DFT results

Experimentally, Sr4V2O4(Se2O5)(SeO3)4 (Fdd2) has a = 12.158, b = 25.161, c = 12.859 Å (296 K, diffraction, on the paper's own axes). r2SCAN predicts that Sr<sub>4</sub>V<sub>2</sub>O<sub>4</sub>(Se<sub>2</sub>O<sub>5</sub>)(SeO<sub>3</sub>)<sub>4</sub> (Fdd2, no. 43) has an a-axis length of 12.150 Å, a b of 25.342 Å and a cell length c of 12.896 Å.
In experiments on CdTeO3 (Pnma), a = 7.458, b = 14.522, c = 11.046 Å (293 K, diffraction, on the paper's own axes). r2SCAN+rVV10 gives β-CdTeO3 (Pnma) an a-axis length of 7.396 Å, a b of 14.485 Å and a cell length c of 11.010 Å.
Experiment gives BaHo2CuO5 (Pnma) a = 12.182, b = 5.663, c = 7.134 Å (diffraction, on the paper's own axes). LDA predicts that green phase BaHo<sub>2</sub>CuO<sub>5</sub> has an a-axis length of 11.906 Å, a b of 5.540 Å and a cell length c of 6.971 Å.
HSE06 predicts that ordered AlP<sub>0.5</sub>Sb<sub>0.5</sub> (Fdd2, no. 43) (I-42d order) has an a-axis length of 8.231 Å, a b of 8.232 Å, a cell length c of 11.55 Å, a ρ of 3.510 g/cm³ and an avg. NN distance r<sub>NN</sub> of 2.456 Å.
r2SCAN gives ZrCo<sub>6</sub>P<sub>4</sub> (P-6m2, no. 187) an a-axis length of 6.441 Å, a cell length c of 3.448 Å, a ρ of 7.623 g/cm³, an avg. NN distance r<sub>NN</sub> of 2.241 Å, a shortest P–neighbor distance in the first coordination shell of 2.166 Å and a longest center-to-vertex distance in the P coordination polyhedron of 2.317 Å.
r2SCAN gives ordered BaZn<sub>3.5</sub>Cd<sub>0.5</sub> (P-4m2, no. 115) an a-axis length of 4.534 Å, a cell length c of 11.07 Å, a ρ of 6.164 g/cm³ and an avg. NN distance r<sub>NN</sub> of 2.824 Å.
r2SCAN predicts that Pd<sub>4</sub>CuIn<sub>5</sub> (P3m1, no. 156) (-2% biaxial strain in the (0001) plane) has an a-axis length of 3.164 Å, a cell length c of 21.21 Å, a ρ of 9.601 g/cm³, an avg. NN distance r<sub>NN</sub> of 2.729 Å, a shortest In–neighbor distance in the first coordination shell of 2.715 Å and a longest center-to-vertex distance in the In coordination polyhedron of 2.788 Å.
When CoPt3 (Pm-3m) is measured, a = 3.831 Å (diffraction). BEEF-vdW predicts that L12-ordered CoPt<sub>3</sub> has an a-axis length of 3.916 Å.
r2SCAN gives MgZn<sub>5</sub>SeTe<sub>5</sub> (P1, no. 1) an a-axis length of 4.294 Å, a b of 7.058 Å and a cell length c of 11.43 Å.
HSE06 gives a vanadium substitutional on Ti in K<sub>2</sub>TiO<sub>3</sub> (Cmcm, no. 63) (1 in 6) an a-axis length of 10.08 Å, a b of 6.959 Å, a cell length c of 5.440 Å, an avg. dopant–NN distance (5 neighbors) of 1.884 Å and a per-atom volume change ΔV/V<sub>0</sub> of -0.470 %.
r2SCAN+rVV10 gives Mo<sub>3</sub>WTe<sub>2</sub>S<sub>2</sub>Se<sub>4</sub> (Pm, no. 6) an a-axis length of 5.750 Å, a b of 3.328 Å, a cell length c of 13.46 Å, a ρ of 7.138 g/cm³, an avg. NN distance r<sub>NN</sub> of 2.522 Å and a conventional unit cell angle β of 90.02 °.
r2SCAN+D3(BJ) gives ordered WSe<sub>1.25</sub>S<sub>0.75</sub> (Cm, no. 8) an a-axis length of 26.32 Å, a b of 3.250 Å, a cell length c of 5.620 Å, a ρ of 8.653 g/cm³, an avg. NN distance r<sub>NN</sub> of 2.455 Å and a conventional unit cell angle β of 101.7 °.